First-principles data

| compound | space group | case | theory | result | observed |
|---|---|---|---|---|---|
| nickel diselenide (NiSe2) | P3̄m1, #164 | under biaxial strain of -1.2% in the (0001) plane | PBEsol+DMFT | γel 3.585 mJ/(mol K²) | unstrained NiSe2 (Pa-3): Sommerfeld coefficient = 8.49 mJ/(mol K²) (by heat capacity) |
| mullite-type Al₅O₆(BO₃) | - | - | harmonic phonons in HSE06 (as a correction to r²SCAN's) | phonon entropy at 298 K calculated with the HSE06 hybrid functional 174 J/(mol K); lattice heat capacity at 298 K from HSE06 harmonic phonons 226 J/(mol K); ω_upper/ω_lower of the lowest phonon gap (HSE06, 1 if none) 1.08; maximum HSE06 phonon frequency at Γ (no NAC) 1426 cm-1; HSE06 imaginary soft-mode frequency (most negative value, 0 if none) 0 cm-1; HSE06 frequency of the softest zone-centre optic mode (negative when imaginary) 125 cm-1 | - |
| BeCd₂STe₂ | Cm, #8 | - | r2SCAN | lowest optical-branch frequency at the BZ center (negative for an imaginary mode) 46.14 cm-1; direction-averaged CLTE at 300 K 7.105 10⁻⁶/K; Grüneisen constant γ at 300 K 0.791; isobaric heat capacity Cp at T = 300 K 137.94 J/(mol K); S(298.15 K) 222.54 J/(mol K) | - |
| La₁₂AgAl₃ | P4/mmm, #123 | - | r2SCAN | distance to the convex hull 59 meV/atom; energy of cohesion 3.97 eV per atom; DOS at EF 1.27 per eV per atom; bare Sommerfeld coefficient 48.0 mJ/(mol K²); ρ_calc 6.21 g/cm^3 | - |
| MgSiO3 | C2/m | - | PBEsol | lowest optical-branch frequency at the BZ center (negative for an imaginary mode) 150.6 cm-1; one-third of the trace of the high-frequency dielectric tensor 2.972; direction-averaged CLTE at 300 K 8.355 10⁻⁶/K; Grüneisen constant γ at 300 K 1.171; isobaric heat capacity Cp at T = 300 K 82.25 J/(mol K); S(298.15 K) 65.80 J/(mol K) | MgSiO3 (Pbca): electronic permittivity = 2.69 (along b, 60 K, polarised infrared reflectance), Grüneisen parameter = 1.05 (single crystal, 295 K); MgSiO3 (enstatite, Pbca): heat capacity = 81.95 J/(mol K) (298 K); MgSiO3 (phase not stated): linear thermal expansion coefficient = 7.8 10⁻⁶/K (ceramic), standard entropy = 67.78 J/(mol K) (298 K) |
| FeCoGa | P3̄m1, #164 | - | r2SCAN | distance to the convex hull 75 meV/atom; energy of cohesion 4.21 eV per atom; DOS at EF 0.44 per eV per atom; bare Sommerfeld coefficient 3.15 mJ/(mol K²); ρ_calc 8.54 g/cm^3 | - |
| PdCu₂Ag | P4/mmm, #123 | - | PBEsol | lowest optical-branch frequency at the BZ center (negative for an imaginary mode) 115.0 cm-1; isobaric heat capacity Cp at T = 300 K 98.52 J/(mol K); S(298.15 K) 142.44 J/(mol K) | - |
| Ca₂YCu₉ | R3̄m, #166 | - | r2SCAN | distance to the convex hull 19 meV/atom; energy of cohesion 3.74 eV per atom; DOS at EF 0.49 per eV per atom; bare Sommerfeld coefficient 13.9 mJ/(mol K²); ρ_calc 6.54 g/cm^3 | - |